- monoclinic Zn2CrF6 [P21/c, #14]: r2SCAN+U K0 59 GPa
- strontianite (SrCO3) [Pnma]: r2SCANh, Reuss's bound, as under hydrostatic pressure K0 63 GPa; vs observed: bulk modulus 64 GPa (Brillouin scattering)
- Y4Rh9Si5 [R-3m]: r2SCAN meta-GGA K0 176 GPa
- Ca2Sn3O8 [C2/m]: r2SCAN meta-GGA K0 122 GPa
- monoclinic Li2Zn4Co2Mn3TiO16 [P21, #4]: r2SCAN+U K0 169 GPa
- orthorhombic PtNiGeSi [Pmm2, #25]: DFT (PBEsol) K0 172 GPa
- tetragonal ZrNi5Si [P4/mmm, #123]: r2SCAN meta-GGA K0 186 GPa
- orthorhombic Y2RhGe [Amm2, #38]: r2SCAN meta-GGA K0 91 GPa
- monoclinic Y4SiAsSe2 [P2/m, #10]: r2SCAN meta-GGA K0 76 GPa
- orthorhombic ScTaB4 [Immm, #71]: r2SCAN meta-GGA K0 260 GPa
- Ca4HoO(BO3)3 [Cm]: r2SCAN meta-GGA K0 111 GPa
- monoclinic iron(III) phosphate: r2SCAN+U K0 59 GPa; vs observed: FePO4 (P3121): bulk modulus 24.2 GPa (high-pressure neutron powder diffraction)
- cubic CaYRh4 [F-43m, #216]: r2SCAN meta-GGA K0 153 GPa
- tetragonal ReOsAl [I4mm, #107]: r2SCAN meta-GGA K0 277 GPa
- orthorhombic CoNi [Pmmn, #59]: r2SCAN meta-GGA K0 225 GPa
- monoclinic Hf2Zr3Ni2 [C2/m, #12]: r2SCAN meta-GGA K0 117 GPa
- tetragonal TiCoPt2 [P4/mmm, #123]: r2SCAN meta-GGA K0 228 GPa
- orthorhombic Y2SSe2 [Immm, #71]: PET-OMAD-S (machine-learned potential) K0 54 GPa
- tetragonal NbRu2Zn [P4/mmm, #123]: r2SCAN meta-GGA K0 232 GPa
- cubic LuBi3O6 [Ia-3, #206]: r2SCAN meta-GGA K0 124 GPa
- B2 caesium chloride: optB86b-vdW K0 20 GPa; vs observed: bulk modulus 17.4 GPa (shock wave)
- orthorhombic Ta3O7F [Cmmm, #65]: r2SCAN meta-GGA K0 256 GPa
- monoclinic Ga6Cr4Se15 [Cm, #8]: r2SCAN meta-GGA K0 46 GPa
- La7Mo7O30 [P-1]: r2SCAN+U K0 118 GPa
- trigonal CaPd(PO4)2 [P-3, #147]: r2SCAN meta-GGA K0 72 GPa
- monoclinic SbAs3Te6 [Cm, #8]: r2SCAN+rVV10 K0 25 GPa
- monoclinic Rb2CuV2O4(PO4)2 [P21/c, #14]: r2SCAN meta-GGA K0 41 GPa
- B4PAsSb2 [R3m]: DFT (PBEsol) K0 124 GPa
- triclinic LiGeTe2 [P-1, #2]: r2SCAN meta-GGA K0 19 GPa
- monoclinic Ga2AlAsTe3 [Cm, #8]: r2SCAN+rVV10 K0 44 GPa
- cubic caesium hexachlorogermanate [Fm-3m, #225]: r2SCAN+rVV10 K0 16 GPa
- hexagonal nickel sulphide: r2SCAN meta-GGA K0 113 GPa; vs observed: bulk modulus 156 GPa (NiAs type, isothermal, powder XRD)